ScCo₂CSi in Fmm2 was studied in PBEsol, where its mean atomic volume equals 11 Å^3/atom.
Sc₃PtGa₂AlGe₂ in Amm2 was studied in r²SCAN, where its mean atomic volume equals 17 Å^3/atom.
SnVSe₄ in C2/m was studied in r2SCAN+rVV10, where its mean atomic volume equals 23 Å^3/atom.
Within r²SCAN, Zr6RuIn2 in P-62m is found to have a mean atomic volume of 22 Å^3/atom.
Within r²SCAN, a substitutionally disordered alloy of Ti₂In₀.₇₅Ga₀.₂₅N in P6₃/mmc is found to have a mean atomic volume of 14 Å^3/atom.
Within r2SCAN+rVV10, C12H10Cl2CsN2O4 in P-1 is found to have a mean atomic volume of 12 Å^3/atom.
Within r2SCAN+rVV10, Zn₃ZrS₅ in Pnma is found to have a mean atomic volume of 20 Å^3/atom.
Within LDA, Mg₂ZnO₃ in Immm is found to have a mean atomic volume of 10 Å^3/atom.
Within r2SCAN+SOC, TiWZn₄ in P4/mmm is found to have a mean atomic volume of 14 Å^3/atom.
Within r2SCAN+rVV10, Cs₆H₄S in Cmcm is found to have a mean atomic volume of 34 Å^3/atom.
Ba₄FeRe₂O₁₂ in C2/m was studied in r2SCAN+U, where its mean atomic volume equals 14 Å^3/atom.
Within HSE06+D3(BJ), C₂H₈N₄O₃ in P2₁/c is found to have a mean atomic volume of 8 Å^3/atom. When it is measured, the volume is 8.65 Å³/atom (293 K, diffraction).